crystal; space group; case; observed; functional; average volume per atom [Å^3/atom]
SrMgO2; Cmcm; -; -; DFT-r2SCAN; 13.9
HfAu3; Pmmn, No. 59; -; -; MS2; 17.4
Mn6FeCo5; Immm, No. 71; -; -; DFT-r2SCAN; 11.8
TaW4; I4/m, No. 87; -; -; DFT-r2SCAN; 16.2
SrPt2B2N; I4/mmm, No. 139; at 5 GPa; -; DFT-HSE06; 12.7
Y2Si2O7 (yttrium disilicate); P21/m, No. 11; -; volume 12.79 Å³/atom (diffraction); DFT-r2SCAN; 12.8
CsSmGeSe4; P212121; -; volume 31.04 Å³/atom (298 K, diffraction); rev-vdW-DF2; 31.1
ThUTc4; F-43m, No. 216; -; -; DFT-r2SCAN; 18.6